First-principles data

Experimentally, MgSO4 (Pnma) has a standard entropy of 91.62 J/(mol K) (298.15 K, critical compilation of calorimetric data). Within r²SCAN, β-MgSO4 is found to have a phonon entropy at 50 K of 4.2 J/(mol K), a phonon entropy at 100 K of 21.0 J/(mol K), a phonon entropy at 200 K of 59.4 J/(mol K), a phonon entropy at 298 K of 92.4 J/(mol K), a phonon entropy at 600 K of 171.0 J/(mol K) and a phonon entropy at 1000 K of 239.4 J/(mol K).
Within r2SCAN+rVV10, In2Ag2SeS3 (space group C2) is found to have a phonon entropy at 50 K of 67.2 J/(mol K), a phonon entropy at 100 K of 138.4 J/(mol K), a phonon entropy at 200 K of 244.8 J/(mol K), a phonon entropy at 298 K of 316.8 J/(mol K), a phonon entropy at 600 K of 451.2 J/(mol K) and a phonon entropy at 1000 K of 552.0 J/(mol K).
CoMnB2 (space group Pmc21) (pressure: 6 GPa) was studied in PBEsol+DMFT, where its Sommerfeld parameter γ equals 16.900 mJ/(mol K²).
Within r²SCAN, Am2O2S (space group P-3m1) is found to have an E_hull of 0.0 meV/atom, a cohesion energy of 5.58 eV/atom, a density of states at the Fermi level of 0.52 per eV per atom, a bare Sommerfeld coefficient of 6.20 mJ/(mol K²), a theoretical density of 10.24 g cm⁻³ and a formation energy per atom including spin-orbit coupling of -2.999 eV/atom.